First-principles data

With r²SCAN, we obtain for VCrRh (P4/nmm) (remark: The state that began with all its spins parallel has lost its moments, and lies 69 meV per spin above this order in r2SCAN, which is far less than parallel spins do in the model. So its spins don't follow the model, and none of these values can be relied on) a Neel temperature of 1400 K, a mean field temperature of 2580 K, a Curie Weiss temperature of -3920 K, a magnon bandwidth of 778 meV and a fastest magnon speed of 170 km/s. With r2SCAN+rVV10 with HSE06 band edges, we obtain for Cl on O's site in ScOCl (Pmmn) (remark: further charges may be stable) a zero phonon line (hole capture at charge 0) of 4.30 eV, a mean phonon energy (hole capture at charge 0) of 41 meV, an emission peak if radiative (hole capture at charge 0) of 2.79 eV and an emission width at 300 K (hole capture at charge 0) of 0.72 eV. Measurements on YbAl3(BO3)4 (R32) find a volume of 8.88 Å³/atom (diffraction). With r²SCAN, we obtain for huntite-type ytterbium aluminum borate a volume of 8.9 Å³/atom. With GGA-PBEsol, we obtain for In3GaSb4 (I-42m) (ε = +2% along [110], all other strain components zero) an energy relative to the unstrained cell of 3.007 meV/atom and a uniaxial stress, positive in tension of 1.492 GPa. Calculations on barium disilicide (BaSi2) (P4332) (+2.4% (001) biaxial strain, out-of-plane dimension fixed) with GGA-PBEsol yield a lowest optical phonon at the zone centre (negative if imaginary) of 51.35 cm⁻¹. Calculations on RbScTe2 (R-3m) with r²SCAN yield a bulk modulus of 33 GPa. With r2SCAN with HSE06 band edges, we obtain for interstitial Ta in AlTaO4 (Pbcn) (in the growth that favours it most) (remark: further charges may be stable) a formation energy with Fermi level at valence band top (charge -1) of 8.44 eV. Calculations on negative charge carriers (e⁻) in RbTl(SO4)2 (R32) with r2SCAN with spin–orbit coupling yield a highest power factor over relaxation time (300 K) of 3.7 ×10¹⁰ W/(m K² s), a highest power factor over relaxation time (600 K) of 5.1 ×10¹⁰ W/(m K² s) and a highest power factor over relaxation time (900 K) of 4.6 ×10¹⁰ W/(m K² s). With r²SCAN, we obtain for GdCdTiSbO7 (Imma) a Curie Weiss temperature of -5.0 K. With r²SCAN, we obtain for Ba2Pt6InGe (C2/m) a states at the Fermi level per eV per atom of its element (Ba 5d) of 0.15, a states at the Fermi level per eV per atom of its element (Pt 5d) of 0.23, a states at the Fermi level per eV per atom of its element (In 5s) of 0.071, a states at the Fermi level per eV per atom of its element (In 5p) of 0.31, a states at the Fermi level per eV per atom of its element (Ge 4s) of 0.053 and a states at the Fermi level per eV per atom of its element (Ge 4p) of 0.33. Calculations on V6AlGe (Pm-3) with r²SCAN yield a shear modulus of 56.4 GPa, a Young's modulus of 153 GPa, a Poisson ratio of 0.36, a density of 6.24 g/cm³, a hydrostatic bulk modulus of 184 GPa and a universal anisotropy index of 0.65. With r2SCAN+rVV10, we obtain for C15H8BrNS2 (P-1) a bulk over shear modulus of 2.50, a longitudinal sound speed of 3.18 km/s, a transverse sound speed of 1.63 km/s, a mean sound speed of 1.82 km/s, a Debye temperature of 239 K and a minimum lattice thermal conductivity of 0.69 W/(m K). With r2SCAN and r2SCAN+rVV10, we obtain for Ge3Te2Se (P3m1) a largest Pockels coefficient of 39.0 pm/V, a largest n3r of 7426 pm/V and a largest n3r over the permittivity along the field of 86.1 pm/V. Calculations on MgCu2Al (P63/mmc) with r²SCAN yield an energy of formation of -0.19 eV/atom. Calculations on Ba10YBi9O30 (P-1) with r²SCAN yield a nearest neighbours (Bi–O) of 2.12 Å, a nearest neighbours (Y–O) of 2.25 Å and a nearest neighbours (Ba–O) of 2.70 Å. With r²SCAN, we obtain for Ti2V4Ga3C3 (C2/c) an electrons per atom (filled shells, Ti 3d) of 2.9, a band centre from the Fermi level (filled shells, Ti 3d) of -2.63 eV, an electrons per atom (filled shells, V 3d) of 3.9, a band centre from the Fermi level (filled shells, V 3d) of -2.63 eV, an electrons per atom (filled shells, Ga 4s) of 1.2 and a band centre from the Fermi level (filled shells, Ga 4s) of -6.53 eV. Calculations on Y2Mo3O12 (P-421m) with r²SCAN yield a powder d of 1.49 pm/V, a largest d with pump and harmonic polarised alike of 2.03 pm/V and a Miller ratio of 0.135 pm/V. Calculations on Al2TaNbO8 (Immm) with r2SCAN+D3(BJ)-ATM yield a mean electronic relative permittivity of 4.517 and a long-wavelength refractive index (mean over directions) of 2.125. Calculations on negative charge carriers (e⁻) in CaCuScTe2Se (Cmcm) with r2SCAN with spin–orbit coupling (remark: The undoped crystal's own electrons and holes change the coefficient by 10 μV/K or more up to 10¹⁸ per cm³ at 600 K and up to 10¹⁹ at 900 K, and the second set's often at heavier doping and lower temperature too. Those values, of which some even have their sign reversed, hang on the gap, and on giving electrons and holes the same relaxation time. r2SCAN usually makes a gap too narrow. HSE06 gives these bands a gap of 0.84 eV) yield a Seebeck coefficient at 600 K (doping 1e+18 per cm³) of -284 μV/K, a Seebeck coefficient at 600 K (doping 1e+19 per cm³) of -347 μV/K, a Seebeck coefficient at 600 K (doping 1e+20 per cm³) of -174 μV/K and a Seebeck coefficient at 600 K (doping 1e+21 per cm³) of -67 μV/K. With r2SCAN+rVV10, we obtain for melt-quenched amorphous Te-Se-Ge (20 at.% Se and 17 at.% Ge, balance Te) (remark: a learned potential made the glass) a density of 5.20 g/cm³. Calculations on RbCuPdSe5 (P21/m) with HSE06 with spin-orbit coupling yield an excess of the least direct gap over the band gap by HSE06 with spin-orbit coupling of 0.08 eV and a narrowing of HSE06's band gap by spin-orbit coupling of 0.01 eV. Calculations on LiSr2TcH6 (P-3m1) with r²SCAN yield an energy above hull of 36 meV/atom, a cohesive energy of 3.10 eV/atom and a density of 3.95 g/cm³. With r²SCAN, we obtain for LaSc (P4/mmm) a unscreened plasma energy of free electrons of 4.33 eV, a least unscreened plasma energy over polarisations of 3.98 eV, a lowest plasmon of 11.24 eV, a plasmonic quality −ε1/ε2 at 633 nm of 0.38, a sunlight absorbed by an opaque piece of 37 % and a daylight through a 10 nm film of 26 %. Calculations on Zn incorporated on the Ga site in melt-quenched amorphous Ga2O3 (mean across sites) with r²SCAN (remark: the same calculation in HSE06 failed its lab check; a learned potential made the glass) yield a transition level above valence band (0/-1) of 0.47 eV. With GGA-PBEsol, we obtain for CoPdAgIn (Pmmm) (remark: doubtful: it relaxed to a cell whose proportions differ from the given one's by over 8%; without LO-TO splitting) a top optical phonon of 212 cm-1. Calculations on K2Ca2Si2O7 (C2/m) with HSE yield a calculated least direct gap of 5.24 eV. Calculations on tantalum diselenide (TaSe2) (Fmm2) (under biaxial strain of +1% in the (010) plane) with HSEsol+SOC yield a density of states within about 0.2 eV of the Fermi level of 0.497 states/eV per atom and a mean Fermi velocity of 3.793 10⁵ m/s. With r²SCAN, we obtain for Zr4CoP (P4/mcc) a magnetisation of 0.006 T and a spin polarisation at Fermi level of -1 %. With r²SCAN, we obtain for MgZn3Te4 (P-43m) a net moment of 0.00 μB/atom. Calculations on MgTi4S8 (R-3m) with r²SCAN yield a plasma frequency of 2.62 eV, a rms Fermi velocity of 3.55 ×10⁵ m/s, a resistivity times mean free path of 26.5 ×10⁻¹⁶ Ω m², a lowest plasma frequency of 1.20 eV, a highest plasma frequency of 3.10 eV and a resistivity times mean free path along best axis of 19.2 ×10⁻¹⁶ Ω m². Calculations on MnFeB8 (P2/m) with HSEsol yield a volume of 7.0 Å³/atom. Calculations on CrNi4Pt7 (P-1) with r²SCAN yield a magnetisation of 0.14 T and a spin polarisation at Fermi level of -56 %.